We ran PET-MAD, harmonic, at constant volume, on a structure that the potential relaxed and DFT didn't on Mg3O5Ti (Cmcm) and found that its harmonic heat capacity at 298 K by a learned potential is 164.7 J/(mol K). When Br8CsRb2Tc (P2/m) is calculated with r²SCAN+rVV10, the formation energy relative to the convex hull is 53 meV atom⁻¹, the cohesive energy is 3.04 eV/atom, the DOS at the Fermi level is 0.001 per eV per atom, the bare linear specific-heat coefficient γ_b is 0.05 mJ/(mol K²) and the calculated density is 4.32 g cm⁻³. When AsCNb3 (Cmcm) is calculated with PBEsol+DMFT, the electronic specific-heat coefficient γ is 6.685 mJ/(mol K²). When CsUO3F (P21/m) is calculated with r2SCAN, the vibrational entropy S_vib at T = 50 K is 28.2 J/(mol K), the vibrational entropy S_vib at T = 100 K is 69.0 J/(mol K), the vibrational entropy S_vib at T = 200 K is 133.8 J/(mol K), the vibrational entropy S_vib at T = 298 K is 181.2 J/(mol K), the vibrational entropy S_vib at T = 600 K is 275.4 J/(mol K) and the vibrational entropy S_vib at T = 1000 K is 349.2 J/(mol K). When NiFeS4 (P21/c) is calculated with r2SCAN, the vibrational entropy S_vib at T = 50 K is 3.0 J/(mol K), the vibrational entropy S_vib at T = 100 K is 22.2 J/(mol K), the vibrational entropy S_vib at T = 200 K is 76.8 J/(mol K), the vibrational entropy S_vib at T = 298 K is 123.6 J/(mol K), the vibrational entropy S_vib at T = 600 K is 219.0 J/(mol K) and the vibrational entropy S_vib at T = 1000 K is 293.4 J/(mol K). We ran r2SCAN on scheelite-type AsLaO4 and found that its vibrational entropy S_vib at T = 50 K is 8.4 J/(mol K), its vibrational entropy S_vib at T = 100 K is 31.8 J/(mol K), its vibrational entropy S_vib at T = 200 K is 81.0 J/(mol K), its vibrational entropy S_vib at T = 298 K is 121.8 J/(mol K), its vibrational entropy S_vib at T = 600 K is 210.0 J/(mol K) and its vibrational entropy S_vib at T = 1000 K is 282.0 J/(mol K). When F6SiV (R-3) is calculated with r²SCAN+U, the vibrational entropy S_vib at T = 50 K is 8.8 J/(mol K), the vibrational entropy S_vib at T = 100 K is 34.4 J/(mol K), the vibrational entropy S_vib at T = 200 K is 93.6 J/(mol K), the vibrational entropy S_vib at T = 298 K is 146.4 J/(mol K), the vibrational entropy S_vib at T = 600 K is 264.0 J/(mol K) and the vibrational entropy S_vib at T = 1000 K is 360.8 J/(mol K). We ran r2SCAN on ZrCuAuAl (P63mc) and found that its formation energy relative to the convex hull is 23 meV atom⁻¹, its cohesive energy is 4.66 eV/atom, its DOS at the Fermi level is 0.45 per eV per atom, its bare linear specific-heat coefficient γ_b is 4.28 mJ/(mol K²), its calculated density is 9.30 g cm⁻³ and its formation energy per atom including spin-orbit coupling is -0.537 eV/atom. We ran r2SCAN on Ga3Nb12Zn (Pmmm) and found that its formation energy relative to the convex hull is 52 meV atom⁻¹, its cohesive energy is 5.63 eV/atom, its DOS at the Fermi level is 1.30 per eV per atom, its bare linear specific-heat coefficient γ_b is 49.1 mJ/(mol K²) and its calculated density is 8.41 g cm⁻³. We ran r2SCAN on As2InO8Sc (I-4m2) and found that its constant-volume heat capacity at 50 K is 29 J/(mol K), its constant-volume heat capacity at 100 K is 91 J/(mol K), its constant-volume heat capacity at 200 K is 174 J/(mol K), its constant-volume heat capacity at 298 K is 217 J/(mol K), its constant-volume heat capacity at 600 K is 270 J/(mol K) and its constant-volume heat capacity at 1000 K is 288 J/(mol K). We ran r2SCAN on CaF6LiRb2 (P4/mmm) and found that its formation energy relative to the convex hull is 74 meV atom⁻¹, its cohesive energy is 4.07 eV/atom, its DOS at the Fermi level is 0.54 per eV per atom, its bare linear specific-heat coefficient γ_b is 12.7 mJ/(mol K²) and its calculated density is 3.49 g cm⁻³. When Ni9Ti2Zr (R-3m) is calculated with r2SCAN, the vibrational entropy S_vib at T = 50 K is 13 J/(mol K), the vibrational entropy S_vib at T = 100 K is 79 J/(mol K), the vibrational entropy S_vib at T = 200 K is 223 J/(mol K), the vibrational entropy S_vib at T = 298 K is 328 J/(mol K), the vibrational entropy S_vib at T = 600 K is 528 J/(mol K) and the vibrational entropy S_vib at T = 1000 K is 679 J/(mol K). When AgAuSe (P21) is calculated with r²SCAN+rVV10, the vibrational entropy S_vib at T = 50 K is 31.5 J/(mol K), the vibrational entropy S_vib at T = 100 K is 66.6 J/(mol K), the vibrational entropy S_vib at T = 200 K is 112.2 J/(mol K), the vibrational entropy S_vib at T = 298 K is 140.7 J/(mol K), the vibrational entropy S_vib at T = 600 K is 192.3 J/(mol K) and the vibrational entropy S_vib at T = 1000 K is 230.4 J/(mol K). We ran r2SCAN on Al2BaIr (R-3m) and found that its formation energy relative to the convex hull is 38 meV atom⁻¹, its cohesive energy is 4.73 eV/atom, its DOS at the Fermi level is 0.64 per eV per atom, its bare linear specific-heat coefficient γ_b is 6.00 mJ/(mol K²), its calculated density is 6.50 g cm⁻³ and its formation energy per atom including spin-orbit coupling is -0.642 eV/atom. We ran PBEsol+DMFT on Ag3Al3Ti2 (Pmmm) and found that its electronic specific-heat coefficient γ is 18.040 mJ/(mol K²). We ran r2SCAN on PdSnTm (P-62m) and found that its vibrational entropy S_vib at T = 50 K is 18.3 J/(mol K), its vibrational entropy S_vib at T = 100 K is 51.9 J/(mol K), its vibrational entropy S_vib at T = 200 K is 97.8 J/(mol K), its vibrational entropy S_vib at T = 298 K is 126.3 J/(mol K), its vibrational entropy S_vib at T = 600 K is 177.9 J/(mol K) and its vibrational entropy S_vib at T = 1000 K is 216.0 J/(mol K). We ran r²SCAN+U on CdNp2O9Tl3 (P-3m1) and found that its formation energy relative to the convex hull is 99 meV atom⁻¹, its DOS at the Fermi level is 0.35 per eV per atom, its bare linear specific-heat coefficient γ_b is 12.4 mJ/(mol K²), its calculated density is 9.52 g cm⁻³ and its DOS at E_F with SOC is 0.40 per eV per atom. When alpha-CNb2 (Pnma) is calculated with r²SCAN with the coupling to phonons, the Sommerfeld coefficient γ (r2SCAN, SOC-corrected where applicable) is 1.63 mJ/(mol K²). In the lab, NbC0.5 (alloy, orthorhombic) shows a Sommerfeld coefficient of 0.839 mJ/(mol K²). We ran r2SCAN on Au2Ba3In3 (Cmcm) and found that its formation energy relative to the convex hull is 65 meV atom⁻¹, its cohesive energy is 3.17 eV/atom, its DOS at the Fermi level is 0.65 per eV per atom, its bare linear specific-heat coefficient γ_b is 12.16 mJ/(mol K²), its calculated density is 7.35 g cm⁻³ and its formation energy per atom including spin-orbit coupling is -0.662 eV/atom. When AuGa3Nb2 (P63/mmc) is calculated with r2SCAN, the formation energy relative to the convex hull is 25 meV atom⁻¹, the cohesive energy is 4.46 eV/atom, the DOS at the Fermi level is 0.23 per eV per atom, the bare linear specific-heat coefficient γ_b is 3.30 mJ/(mol K²), the calculated density is 10.31 g cm⁻³ and the formation energy per atom including spin-orbit coupling is -0.344 eV/atom. We ran PBEsol+DMFT on Cu7Ni5 (Cmmm) and found that its electronic specific-heat coefficient γ is 43.64 mJ/(mol K²). We ran r2SCAN on orthorhombic-II HfO2 and found that its V(300 K) is 10.02 A^3/atom, its ρ(300 K) is 11.63 g cm⁻³, its bulk modulus K_0 in the static approximation is 248 GPa, its bulk modulus K at T = 0 K is 237 GPa, its bulk modulus K at T = 300 K is 231 GPa and its isobaric heat capacity at 300 K is 57.0 J/(mol K). As measured, it has a bulk modulus of 340 GPa (PbCl2 type). As measured, HfO2 (P21/c) has a volume of 11.53 Å³/atom (diffraction) and a heat capacity of 60.3 J/(mol K) (298.15 K, evaluated compilation). As measured, HfO2 (tetragonal, P42/nmc) has a density of 10 g/cm³. We ran PBEsol+DMFT on hcp Ni (under uniaxial strain of +1.5% in the [0001] direction) and found that its electronic specific-heat coefficient γ is 26.70 mJ/(mol K²). As measured, unstrained Ni (Fm-3m) has a Sommerfeld coefficient of 7.02 mJ/(mol K²) (low-temperature specific heat). When CdCu4S5 (I-4) (in the unit cell of MnCu4S5) is calculated with PBEsol+DMFT, the electronic specific-heat coefficient γ is 16.47 mJ/(mol K²). When Ga2O4Sr (Pnma) (element: Sr) is calculated with harmonic phonons in HSE06 (as a correction to r²SCAN's), the upper-to-lower edge frequency ratio of the lowest phonon band gap (HSE06, 1 if no gap) is 1, the vibrational zero-point energy (ZPE) with the HSE06 hybrid functional is 63.0 meV atom⁻¹, the phonon entropy at 298 K calculated with the HSE06 hybrid functional is 133.0 J/(mol K), the heat capacity at 298 K in the harmonic approximation (HSE06) is 137.2 J/(mol K), the Sr phonon band center from HSE06 is 175 cm⁻¹ and the Sr mean force constant ⟨F⟩ from HSE06 is 183 N/m. We ran r2SCAN on CaTi4Se8 (R-3m) and found that its formation energy relative to the convex hull is 11 meV atom⁻¹, its cohesive energy is 4.63 eV/atom, its DOS at the Fermi level is 0.52 per eV per atom, its bare linear specific-heat coefficient γ_b is 16.0 mJ/(mol K²) and its calculated density is 4.53 g cm⁻³. When Ni4PtZn3 (Pmma) is calculated with r2SCAN, the formation energy relative to the convex hull is 72 meV atom⁻¹, the cohesive energy is 3.81 eV/atom, the DOS at the Fermi level is 0.70 per eV per atom, the bare linear specific-heat coefficient γ_b is 13.28 mJ/(mol K²), the calculated density is 10.82 g cm⁻³ and the formation energy per atom including spin-orbit coupling is -0.218 eV/atom. When B2NP (R3m) is calculated with r2SCAN, the entropy S at T = 298.15 K is 30.892 J/(mol K). When PtScSr (P4/nmm) is calculated with r²SCAN+rVV10, harmonic, the ratio of the frequencies just above and just below the lowest phonon gap in r2SCAN (1 for a gapless spectrum) is 1.08, the r2SCAN ZPE is 22.7 meV atom⁻¹ and the r2SCAN vibrational entropy at 298 K is 130.2 J/(mol K). When Ni3Te2 (R32) is calculated with r2SCAN, the formation energy relative to the convex hull is 0.0 meV atom⁻¹, the cohesive energy is 3.86 eV/atom, the DOS at the Fermi level is 0.39 per eV per atom, the bare linear specific-heat coefficient γ_b is 4.60 mJ/(mol K²), the calculated density is 8.14 g cm⁻³ and the formation energy per atom including spin-orbit coupling is -0.152 eV/atom. When Rh2SbSi (Pmn21) is calculated with r2SCAN, the formation energy relative to the convex hull is 93 meV atom⁻¹, the cohesive energy is 5.16 eV/atom, the DOS at the Fermi level is 0.21 per eV per atom, the bare linear specific-heat coefficient γ_b is 1.96 mJ/(mol K²), the calculated density is 9.10 g cm⁻³ and the formation energy per atom including spin-orbit coupling is -0.627 eV/atom. When Ni2Pt3Rh (Cmmm) is calculated with r2SCAN, the formation energy relative to the convex hull is 17 meV atom⁻¹, the cohesive energy is 5.39 eV/atom, the DOS at the Fermi level is 1.04 per eV per atom, the bare linear specific-heat coefficient γ_b is 14.70 mJ/(mol K²), the calculated density is 16.3 g cm⁻³ and the formation energy per atom including spin-orbit coupling is -0.085 eV/atom.